Calculated properties

PBEsol+DMFT at 600 K with a fixed double counting, paramagnetic gives Ti<sub>2</sub>MnSi<sub>2</sub> in P4/mbm, #127 (double counting: fixed, kelvin: 600) an E<sub>g</sub> (DMFT, paramagnetic) of 0.0 eV, a largest long-time local moment (z component, paramagnetic DMFT) of 2.0 μ_B and a largest equal-time local moment along one axis in DMFT of 2.66 μ_B.
DFT (PBE) predicts that 2H-zinc sulfide (under biaxial strain of +1.6% in the (0001) plane) has a strain energy per atom of 4.358 meV/atom and an average in-plane stress (σ<sub>xx</sub> + σ<sub>yy</sub>)/2 (tensile > 0) of 2.186 GPa.
B3LYP gives ScInN<sub>2</sub> in P2/m, #10 a calculated band gap of 3.1 eV.
PBE+D3 gives In in I4/mmm a Debye temperature from elastic wave velocities of 96.83 K. When In (I4/mmm) is measured, the Debye temperature is 108.8 K (calorimetric, specific heat).
DFT-LDA predicts that Li2Zn2AsP in P-4m2 (1 + 1 superlattice) has a directionally averaged hole effective mass (harmonic mean) of 0.186 m_0.
r2SCAN+rVV10, for the best-conducting or the mean polarisation predicts that BiZnF<sub>6</sub> in P4/m, #83 has a photon energy at which the interband ε<sub>2</sub> reaches 1 for the best-conducting or the mean polarization of 0.74 eV and a lowest plasmon energy (best-conducting or mean polarization) of 1.98 eV.
PBE+D3 predicts that GaAl<sub>3</sub>O<sub>6</sub> in R3, #146 (under biaxial strain of -1.2% in the (0001) plane) has an average electron effective mass of 0.38 m_0.
r2SCAN+rVV10 predicts that titanium disulfide (TiS<sub>2</sub>) in R-3m, #166 has a magnetization M of 0.0 μ_B/atom.
DFT (r2SCAN) gives Tl3PBr6 in Fm-3m a calculated minimum direct band gap of 0.819 eV.
a learned potential, harmonic, on a structure that the potential relaxed and DFT didn't predicts that La2SeS2 in Pnma has a wavenumber of the lowest-lying q = 0 optical phonon computed with an ML potential (negative for an unstable mode) of 47 1/cm, a MLIP highest zone-center phonon frequency without the non-analytical correction of 302 1/cm, a phonon ω<sub>min</sub> over cell-doubling q (ML potential, < 0 if imaginary) of 25 1/cm, a frequency of the most unstable phonon mode with a machine-learned interatomic potential (negative, or 0 if all modes are stable) of 0 1/cm, a maximum phonon frequency (machine-learning potential) of 306 1/cm and a first moment of the normalised phonon DOS from a machine-learned potential of 159 1/cm.
DFT (PBE) predicts that Co2SnO5(OH) in Cm has a density ρ of 5.09 g/cm³, a ΔE vs. competing phases of 111 meV/atom, an E<sub>coh</sub> of 4.49 eV per atom and a density of states at the Fermi energy of 0.34 per eV per atom.
an optimally tuned hybrid (PBE-based, with a spin-orbit correction) predicts that Ra<sub>2</sub>TeF<sub>2</sub> in I4/mmm, #139 has a calculated energy difference ΔE<sub>g</sub> between the smallest direct and fundamental band gaps using the optimally tuned (OT) hybrid of 0.00 eV.
vdW-DF-cx predicts that a (110)-oriented surface of hafnium silicate (HfSiO<sub>4</sub>) in F-43m, #216 (8.7 Å slab) has a CBM depth below vacuum of 4.8 eV.
r2SCAN+U predicts that U3O8 in Cmcm has a density ρ of 8.23 g/cm³ and a ΔE vs. competing phases of -12 meV/atom. Experiment gives U3O8 (Cmcm) a density of 8.38 g/cm³ (β, orthorhombic).
DFT (r2SCAN) predicts that TaNb<sub>6</sub>Bi in Pm-3, #200 has a cell volume per atom of 19 Å3/atom.
r2SCAN+rVV10 predicts that CsCoTi2O6 in P-31m has a density ρ of 4.12 g/cm³, a ΔE vs. competing phases of 58 meV/atom and an E<sub>coh</sub> of 5.92 eV per atom.